First-principles data

crystal & symmetry & case & theory & remark & result & experiment \\
\hline
tetragonal Ga1 V1 & I41/amd & - & r2SCAN & - & bulk modulus B_0 161 GPa & - \\
orthorhombic Ba1 Pb1 & Cmcm & - & PBEsol with the coupling to phonons & - & electronic heat capacity coefficient γ_el 2.03 mJ/(mol K²) & - \\
rhombohedral In1 Na1 Se2 & R-3m & - & PBEsol & without LO-TO splitting & ω_max(Γ) 201 cm^-1 & - \\
CrB-type NbB & - & - & LDA & - & near-Fermi-level density of states (DOS, window half-width ≈ 0.2 eV) 0.237 states/eV per atom; average v_F 5.907 10⁵ m/s & - \\
rhombohedral As1 Sr1 & R-3m & - & r²SCAN+rVV10 & - & ΔE_f -1.24 eV/atom & - \\
Ag3Pd/Re(0001) system at a strain of +0.8% and a temperature of 90 °C & - & - & VASP (RPBE) & - & d-band centre (ε_d) -3.87 eV; min. ΔE_ex with the 2nd layer 1.28 eV; metal–adsorbate stretching frequency of CO adsorbed atop 400 cm^-1; fractional coverage of CO 0.23 ML & - \\
tetragonal Li1 O6 Sr2 Tc1 & I4/m & - & r²SCAN with independent particles and HSE06's gap, where absorption reaches 1 per μm & - & photon energy at which the absorption coefficient reaches 1 μm⁻¹ 2.62 eV & - \\
tetragonal Al1 Ga1 Na1 & P4/nmm & - & PBE & - & near-Fermi-level density of states (DOS, window half-width ≈ 0.2 eV) 0.381 states/eV per atom & - \\
tetragonal Al1 Li1 O2 & P41212 & (001)-oriented surface, film thickness 7.8 Å & HSE06@PBE & - & calculated band-gap energy 5.45 eV & - \\
RhZnSb & F-43m & - & isotropic Eliashberg theory in PBEsol & - & isotropic Migdal–Eliashberg critical temperature 4.4 K & - \\
rhombohedral ordered In0.5Al0.5N & R3m & (0001) biaxial strain, ε = -1.5% & PBEsol & - & bulk modulus B_0 176 GPa & - \\
rocksalt ZrB & Fm-3m & - & PET-OMAD-S (machine-learned potential) & - & bulk modulus B_0 136 GPa & - \\
rhombohedral Cl1 O1 Tl1 & R-3m & - & an optimally tuned hybrid (PBE-based, with a spin-orbit correction) & - & calculated optimally tuned hybrid-functional separation between the lowest direct gap and the fundamental gap 0.08 eV & - \\
ordered InSe0.5S0.5 & - & isolated sheet, bilayer, one layer rotated by 180°, Se at the hollow site & PET-OMat-S+D3(BJ) (machine-learned potential) & - & interlayer binding energy E_b of the two sheets 0.295 J/m² & - \\
rhombohedral Ge1 S4 Sr3 & R3m & - & r2SCAN & - & magnetization M 0.00 μB/atom & - \\
orthorhombic ordered Na0.5Li0.5Ba0.5Ca2.5N & Amm2 & - & PBE+D3(BJ) & doubtful: it includes the strain energy of another functional's geometry & energy relative to the composition-weighted average of NaLiBa6N2 and NaLiCa6N2 in their P-6m2 forms 14.64 meV per atom & - \\
antifluorite Li2Te & - & at a pressure of 3 GPa & GW (G₀W₀@PBE) & - & calculated direct gap E_g,dir 4.988 eV & - \\
trigonal ordered Sc0.5In0.5N & P3m1 & - & GW (G₀W₀@PBE) & - & calculated band-gap energy 2.19 eV & - \\
hexagonal Hf2 Ir1 Tc3 & P63/mmc & - & r2SCAN & - & volumetric mass density 14.04 g/cm³; formation energy with respect to competing phases 66 meV per atom; atomisation energy per atom 7.00 eV/atom; density of states at the Fermi energy 0.95 per eV per atom & - \\
La4Ni3O9 & Immm & - & r²SCAN+U & - & site magnetic moment (max.) 1.58 Bohr magnetons & - \\
cubic Rh1 Te2 & Pa-3 & - & r2SCAN & - & solar-weighted absorptance of a planar surface 51 %; plasmonic quality factor −ε_1/ε_2 at 250 nm 1.00; R(250 nm) 60 %; light transmittance τ_v of a layer of thickness 10 nm under daylight illumination 22 %; polarization contrast in reflectance at 250 nm 0 points & - \\
cubic SrGeO3 & - & - & r2SCAN & - & calculated min. direct gap 1.71 eV & smallest direct gap 3.5 eV (cubic perovskite) \\
GaAl2N3 & Cm & +3.6% biaxial strain in the (001) plane & CHGNet 0.3.0 (machine-learned potential) & - & elastic strain energy 21.38 meV per atom; half-trace of the in-plane stress tensor (compression negative) 8.397 GPa & - \\
Nb4Ru2CN & P-3m1 & - & PET-MAD-S 1.6 (machine-learned potential) & without LO-TO splitting & ω_max(Γ) 591 cm^-1 & - \\
orthorhombic Br2 Hf1 O1 & Imm2 & - & r²SCAN+rVV10 & - & ΔE_f -2.26 eV/atom & - \\
rock-salt SrSe & Fm-3m & -3% biaxial strain in the (001) plane & PBEsol & without LO-TO splitting & ω_max(Γ) 168 cm^-1 & unstrained SrSe (Fm-3m): zone-centre TO phonon 141 cm⁻¹ \\
orthorhombic C1 La2 O5 & Cmcm & - & r²SCAN+D4 & - & average volume per atom 14.3 Å³/atom & - \\
tetragonal BiOCl & P4/nmm & isolated sheet, 2L & SevenNet-0+D3(BJ) (machine-learned potential) & - & cleaving energy 0.42 J/m² & - \\
monoclinic ordered Sn0.375Si0.625 & Cm & - & LAK & - & near-Fermi-level density of states (DOS, window half-width ≈ 0.4 eV) 0.071 states/eV per atom & - \\
tetragonal F1 O4 P1 Te1 & P4/n & - & r2SCAN & - & electronic part of the relative permittivity at the r²SCAN level 3.09 & - \\
cubic Ag1 As1 Mg1 & F-43m & - & HSEsol & - & ΔE_f -0.28 eV/atom & - \\
tetragonal Ba1 In2 Se1 & P4/mmm & - & r²SCAN+rVV10 & - & volumetric mass density 5.82 g/cm³; formation energy with respect to competing phases 99 meV per atom; atomisation energy per atom 3.65 eV/atom; density of states at the Fermi energy 0.23 per eV per atom & - \\